Simulation summary

K2BaOTe [Cmcm] | r2SCAN | calculated least direct gap 3.05 eV
Li5Ni2Cu13 [R-3m] | r2SCAN | density 7.01 g/cm³ | energy above competing phases 34 meV/atom | cohesive energy 3.36 eV/atom | states at Fermi level 0.35 per eV per atom
zinc-blende CdS [F4̄3m] | PBE0@PBE | calculated band gap 2.8 eV; vs expt.: band gap 2.4 eV (sphalerite)
TiCl₃ (titanium chloride) [P3̄1c] | r2SCAN+rVV10 | largest atomic moment 0.80 μB | magnetisation 0.12 T | lead of parallel spins over the best other order 0.0 meV per magnetic atom
ordered Sc₀.₅In₀.₅N [P4/mmm] | PET-OMAD-S (machine-learned potential) | shear modulus (Hill average) 116.5 GPa | Young's modulus (Hill average) 288.0 GPa | highest zone-centre vibration of the computed cell 523.7 cm⁻¹ | energy of mixing from ScN and InN in the Fm-3m structure 81.38 meV/atom | Poisson's ratio (Hill average) 0.236 | longitudinal speed of sound in a polycrystal 7.178 km/s
cubic K₂PdBr₆ | HSE06 | calculated least direct gap 1.33 eV
Mn₅Ta₂O₁₂ (manganese tantalum oxide) [R3̄] | r2SCAN | largest atomic moment 4.11 μB | magnetisation 0.00 T
hcp Sc [P63/mmc] | r2SCAN | volume 25 Å³ per atom; vs expt.: volume 24.81 Å³/atom (diffraction)